Table 4. First ionization energy of some elements
Element	IE (eV)
Ti	6.83
Cr	6.77